Simulation summary

According to r2SCAN, Mg5CdO6 (space group P-3m1) (temperature: 300) has a directionally averaged lattice thermal conductivity κ_l at 300 K for a monoisotopic composition (Peierls–Boltzmann equation, r2SCAN) of 14.54 W m⁻¹ K⁻¹, a four-phonon scattering fraction for heat-carrying modes at 300 K from the Boltzmann transport equation with r2SCAN of 8.8 % and a mean free path above which phonons carry half of the heat at 300 K (Boltzmann transport, r²SCAN) of 11.5 nm.
At the r²SCAN+rVV10 level, CuGaSe2(110) (I-42d) on AlGaAs2(100) (P-4m2) [zincblende (110)] shows a work of separation W_sep of 1.54 J/m2, a smallest cross-interface atomic separation of 2.35 Å and an interface dipole Δ of 0.0494 eV.
According to r2SCAN, Sc2Zr4N3S3 (space group C2/c) has a volume per atom of 15 Å³/atom.
At the PBEsol level, LaY2In (space group I-4m2) shows a lowest zone-center optical phonon frequency (negative if imaginary) of 66.85 cm^-1.
At the r²SCAN+rVV10 with HSE06 band edges level, YOI/ZrNBr bilayer (remark: this method failed a lab check: barrier for holes) shows a ΔE_v (bottom layer relative to the top layer) of -0.165 eV.
According to r²SCAN+rVV10, a film of Rh(111) on orthorhombic perovskite-type YAlO3(100) has an interlayer distance at the interface of 2.06 Å.
According to r2SCAN, the point defect v_Co^{0} in VCoPtPd (space group I-4m2) (cell size N_atoms = 32) (remark: doubtful) has a density of states within about 0.4 eV of the Fermi energy of 0.711 states/eV per atom, a spin polarization around the Fermi energy of -54.24 %, a total spin moment per cell of 0.205 μ_B and a largest local spin magnetic moment μ_spin of 1.937 μ_B.
According to r²SCAN+rVV10, Tl2Hg3Br8 (space group C2/m) has a ΔE_f of -0.6 eV per atom.
At the r2SCAN level, ZnSiAsP(011) (space group I212121) (half a plane of As termination above Zn, from the bulk band edges) shows an E_vac − E_CBM of 3.5 eV.
According to r2SCAN, La2PdO4 (space group Cmce) has a ΔE_hull of 24 meV/atom, an energy of cohesion of 6.17 eV per atom and a density of 7.04 g/cc. Experimentally, La2PdO4 (I4/mmm) has a density of 7.177 g/cm³ (powder, X-ray).
At the r²SCAN+rVV10 with HSE06 band edges level, a BaTiO3(11-20) (R3m)/Mg2Ge(111) (Fm-3m) stack shows a ΔE_v (film relative to the substrate) of -3.58 eV and a ΔE_c (film relative to the substrate) of -0.34 eV.
At the r2SCAN level, L12 Pd3Au (space group Pm-3m) shows a Pd 4d electron count per atom (filled states) of 9.3, an E_F-referenced center of mass of the occupied Pd 4d partial DOS of -2.25 eV, an Au 5d electron count per atom (filled states) of 9.7 and an E_F-referenced center of mass of the occupied Au 5d partial DOS of -3.91 eV.
At the HSE06 level, NaLiGaBr3 (space group P21/m) shows a computed band gap of 4.0 eV.
At the r²SCAN+rVV10 level, Tl3CeSb2S6 (space group C2/m) shows a Tl 6s electron count per atom (filled states) of 1.9, an E_F-referenced center of mass of the occupied Tl 6s partial DOS of -5.50 eV, a Tl 6p electron count per atom (filled states) of 0.9, a Ce 5d electron count per atom (filled states) of 1.8, a Ce 4f electron count per atom (filled states) of 1.2 and an E_F-referenced center of mass of the occupied Ce 4f partial DOS of -0.39 eV.
At the r2SCAN level, Ti3MoIn2 (space group Cmmm) shows a volume per atom of 18 Å³/atom.
At the HISS level, Ni2TaAl3 (space group Cmmm) shows a lowest zone-center optical phonon frequency (negative if imaginary) of 112.2 cm^-1.
At the r2SCAN level, the (201) surface of Ag2CrO2(PO4) (space group C2/m) (ending in Ag2O over 3 O) shows a computed E_g,surf of 0.71 eV.
According to HSEsol, Li3Pb (space group Fm-3m) (at a pressure of 3 GPa) has a volume per atom of 16 Å³/atom. In the lab, Li3Pb (Fm-3m) at ambient pressure shows a volume of 18.69 Å³/atom (diffraction).
At the r²SCAN+rVV10 level, TiN(100) (Fm-3m) on Zn2SnO4(001) (Imma) [spinel (100)] shows a smallest cross-interface atomic separation of 2.15 Å and an interface dipole Δ of -0.893 eV.
At the MACE-MPA-0 (machine-learned potential) level, Zr6Sn2O (space group P-3m1) shows a Hill-averaged shear modulus G_H of 45.49 GPa, an aggregate Young's modulus Y (VRH) of 121.7 GPa, an elastic constant C11 of 184.4 GPa, an elastic constant C12 of 110.1 GPa, an elastic constant C13 of 81.09 GPa and an elastic constant C33 of 210.9 GPa.
At the HSE06 with spin–orbit coupling level, mobile electrons in Bi2Se2S (space group R3m) shows a Seebeck coefficient at 900 K and a carrier concentration of 1e+18 cm⁻³ of -140 μV K⁻¹, a Seebeck coefficient at 900 K and a carrier concentration of 1e+19 cm⁻³ of -222 μV K⁻¹ and a Seebeck coefficient at 900 K and a carrier concentration of 1e+20 cm⁻³ of -117 μV K⁻¹.
At the HSE06 level, Hf4AgN2S (space group P-6m2) shows a computed band gap of 0.0 eV.
According to HSE06, NbSn4S8Se2 (space group P3m1) (shear strain of +3% between the [11-20] and [0001] directions) has a density of states within about 0.4 eV of the Fermi energy of 0.113 states/eV per atom.
At the HSE06 level, F-43m ZnS(110) on P-4m2 Ga2AsP(112) [zincblende (110)], fit 2 (remark: not checked against measurements) shows a ΔE_v (film relative to the substrate) of -1.40 eV and a ΔE_c (film relative to the substrate) of 0.24 eV.
At the r²SCAN+U level, SrCo3O(PO4)3 (space group P21/m) shows a Co 3d electron count per atom (filled states) of 6.8, a barycentre of the filled part of the Co 3d band referenced to the valence band edge E_v of -4.07 eV, a P 3p electron count per atom (filled states) of 1.0, a barycentre of the filled part of the P 3p band referenced to the valence band edge E_v of -5.18 eV, an O 2p electron count per atom (filled states) of 5.1 and a barycentre of the filled part of the O 2p band referenced to the valence band edge E_v of -2.99 eV.
According to rev-vdW-DF2, Zr3S2SeTe3 (space group R3) has a volume per atom of 27 Å³/atom.
At the PBEsol level, NiAgCu2Al6(010) (space group Cm) (8.2-Å-thick slab) shows an electron work function of 4.7 eV.
At the r²SCAN+rVV10 level, C3H6O2 (space group P21/c) shows a bulk elastic modulus of 12 GPa.
At the r²SCAN+rVV10 level, Zr2WTiTe8 (space group C2/m) ((100) plane strained biaxially by -1.5%) shows a volume per atom of 28 Å³/atom.
According to r2SCAN, La3Ni2Zn2Si4 (space group Immm) has a density of states at the Fermi level of 0.57 per eV per atom.
According to PBEsol, Sc4Ru2NiGa (space group R-3m) has a volume per atom of 16 Å³/atom.
According to r²SCAN+rVV10, with independent particles, Bi4InTe7 (space group P-3m1) has a film k at 248 nm of 1.88 and a 248 nm refractive index (RI) of the film of 0.70.